r2SCAN meta-GGA run on Fe5AlSi4 (space group No. 123) finished: shear modulus = 157 GPa, Young's modulus = 391 GPa, Poisson ratio = 0.25, density = 6.71 g/cm³, hydrostatic bulk modulus = 258 GPa, universal anisotropy index = 0.03
r²SCAN+U run on TaVO4 (space group No. 13) finished: shear modulus = 90.6 GPa, Young's modulus = 239 GPa, Poisson ratio = 0.32, density = 7.48 g/cm³, hydrostatic bulk modulus = 219 GPa, universal anisotropy index = 0.33
r2SCAN meta-GGA run on Rb2Ba(CO3)2 (space group R-3m) finished: shear modulus = 15 GPa, Young's modulus = 41 GPa
r2SCAN meta-GGA run on Ti3ZnIn (space group C2/m) finished: shear modulus = 36.3 GPa, Young's modulus = 97.3 GPa, Poisson ratio = 0.34, density = 6.17 g/cm³, hydrostatic bulk modulus = 101 GPa, universal anisotropy index = 13
r2SCAN meta-GGA run on Li2IrIn (space group No. 216) finished: shear modulus = 31 GPa, Young's modulus = 83 GPa
r2SCAN meta-GGA run on CaMg4S5 (space group No. 12) finished: shear modulus = 51.1 GPa, Young's modulus = 125 GPa, Poisson ratio = 0.22, density = 2.64 g/cm³, hydrostatic bulk modulus = 74.2 GPa, universal anisotropy index = 0.00
r²SCAN+rVV10 run on Bi5Al3Cl12 (space group No. 167) finished: shear modulus = 5.5 GPa, Young's modulus = 15.1 GPa, Poisson ratio = 0.37, density = 4.33 g/cm³, hydrostatic bulk modulus = 20.1 GPa, universal anisotropy index = 2.0
r2SCAN meta-GGA run on La5Rh3 (space group No. 62) finished: shear modulus = 8 GPa, Young's modulus = 23 GPa
r2SCAN meta-GGA run on Zr2CoAl8 (space group P4/mmm) finished: shear modulus = 82.5 GPa, Young's modulus = 200 GPa, Poisson ratio = 0.21, density = 4.22 g/cm³, hydrostatic bulk modulus = 117 GPa, universal anisotropy index = 0.02
r2SCAN meta-GGA run on VS (space group P63/mmc) finished: shear modulus = 66 GPa, Young's modulus = 162 GPa
r2SCAN meta-GGA run on Ta6Mo5Co (space group Immm) finished: shear modulus = 99.2 GPa, Young's modulus = 260 GPa, Poisson ratio = 0.31, density = 13.8 g/cm³, hydrostatic bulk modulus = 232 GPa, universal anisotropy index = 0.25
r²SCAN+rVV10 run on Cd2AlAsS2 (space group No. 160) finished: shear modulus = 23 GPa, Young's modulus = 63 GPa
r²SCAN+U run on Co7(HPO4)4(PO4)2 (space group P-1) finished: shear modulus = 50.9 GPa, Young's modulus = 133 GPa, Poisson ratio = 0.31, density = 3.88 g/cm³, hydrostatic bulk modulus = 113 GPa, universal anisotropy index = 0.23
r2SCAN meta-GGA run on TaNb5W4 (space group P4/mmm) finished: shear modulus = 59.9 GPa, Young's modulus = 165 GPa, Poisson ratio = 0.38, density = 13.5 g/cm³, hydrostatic bulk modulus = 228 GPa, universal anisotropy index = 0.42
r²SCAN+rVV10 run on Ag2InGaTe2Se2 (space group C2) finished: shear modulus = 14 GPa, Young's modulus = 39 GPa
r2SCAN meta-GGA run on Pd3Ag3Au2 (space group Immm) finished: shear modulus = 42.3 GPa, Young's modulus = 116 GPa, Poisson ratio = 0.37, density = 13.1 g/cm³, hydrostatic bulk modulus = 143 GPa, universal anisotropy index = 1.1
r2SCAN meta-GGA run on La3CoGaS7 (space group No. 173) finished: shear modulus = 27.1 GPa, Young's modulus = 70.3 GPa, Poisson ratio = 0.30, density = 4.67 g/cm³, hydrostatic bulk modulus = 56.2 GPa, universal anisotropy index = 1.3
r2SCAN meta-GGA run on BiMgVO5 (space group No. 14) finished: shear modulus = 43.8 GPa, Young's modulus = 111 GPa, Poisson ratio = 0.27, density = 5.44 g/cm³, hydrostatic bulk modulus = 77.6 GPa, universal anisotropy index = 0.46 [expt.: density = 5.455 g/cm³ (powder, calculated from X-ray cell, X-ray diffraction)]
r2SCAN meta-GGA run on Sr2CaPd2 (space group No. 71) finished: shear modulus = 12.8 GPa, Young's modulus = 34.0 GPa, Poisson ratio = 0.33, density = 4.84 g/cm³, hydrostatic bulk modulus = 29.3 GPa, universal anisotropy index = 3.8
r2SCAN meta-GGA run on ZrTi4Rh (space group No. 12) finished: shear modulus = 57.7 GPa, Young's modulus = 150 GPa, Poisson ratio = 0.30, density = 6.17 g/cm³, hydrostatic bulk modulus = 127 GPa, universal anisotropy index = 0.15
r2SCAN meta-GGA run on SrNiSi (space group No. 198) finished: shear modulus = 34.7 GPa, Young's modulus = 90.3 GPa, Poisson ratio = 0.30, density = 4.66 g/cm³, hydrostatic bulk modulus = 75.4 GPa, universal anisotropy index = 0.14
r2SCAN meta-GGA run on YAcO3 (space group No. 62) finished: shear modulus = 66 GPa, Young's modulus = 171 GPa
r2SCAN meta-GGA run on monoclinic Y4Al2O9 finished: shear modulus = 70 GPa, Young's modulus = 181 GPa
r2SCAN meta-GGA run on SrCuZnGa2 (space group I-4m2) finished: shear modulus = 29.5 GPa, Young's modulus = 76.8 GPa, Poisson ratio = 0.30, density = 6.05 g/cm³, hydrostatic bulk modulus = 64.6 GPa, universal anisotropy index = 0.45
r2SCAN meta-GGA run on boric oxide-II finished: shear modulus = 171 GPa, Young's modulus = 386 GPa, Poisson ratio = 0.13, density = 3.10 g/cm³, hydrostatic bulk modulus = 170 GPa, universal anisotropy index = 0.25 [expt.: density = 3.11 g/cm³ (B2O3-II), bulk modulus = 169 GPa (powder, synchrotron X-ray diffraction in a diamond anvil cell); B2O3 (amorphous): shear modulus = 6.4 GPa (solid-like (unrelaxed) modulus of the glass), Young's modulus = 17 GPa, Poisson's ratio = 0.26 (293 K)]
r2SCAN meta-GGA run on Pd4AuSn (space group No. 12) finished: shear modulus = 41.5 GPa, Young's modulus = 115 GPa, Poisson ratio = 0.38, density = 12.8 g/cm³, hydrostatic bulk modulus = 165 GPa, universal anisotropy index = 1.3
r2SCAN meta-GGA run on Pd2HfGa (space group Fm-3m) finished: shear modulus = 14.1 GPa, Young's modulus = 41.2 GPa, Poisson ratio = 0.46, density = 11.8 g/cm³, hydrostatic bulk modulus = 169 GPa, universal anisotropy index = 2.2
r2SCAN meta-GGA run on Fe6CoPt (space group No. 123) finished: shear modulus = 93.8 GPa, Young's modulus = 243 GPa, Poisson ratio = 0.30, density = 10 g/cm³, hydrostatic bulk modulus = 199 GPa, universal anisotropy index = 0.48
r2SCAN meta-GGA run on NiRu3As4 (space group Pm) finished: shear modulus = 80.4 GPa, Young's modulus = 209 GPa, Poisson ratio = 0.30, density = 9.14 g/cm³, hydrostatic bulk modulus = 176 GPa, universal anisotropy index = 0.14
r2SCAN meta-GGA run on Sc12In3Al (space group No. 123) finished: shear modulus = 44.2 GPa, Young's modulus = 108 GPa, Poisson ratio = 0.23, density = 4.14 g/cm³, hydrostatic bulk modulus = 65.9 GPa, universal anisotropy index = 0.20
r2SCAN meta-GGA run on CoAuGe2 (space group No. 166) finished: shear modulus = 31.1 GPa, Young's modulus = 85.6 GPa, Poisson ratio = 0.38, density = 10.4 g/cm³, hydrostatic bulk modulus = 109 GPa, universal anisotropy index = 5.4
r2SCAN meta-GGA run on Y3Rh2Sn (space group No. 123) finished: shear modulus = 31.2 GPa, Young's modulus = 83.9 GPa, Poisson ratio = 0.34, density = 7.38 g/cm³, hydrostatic bulk modulus = 89.7 GPa, universal anisotropy index = 0.09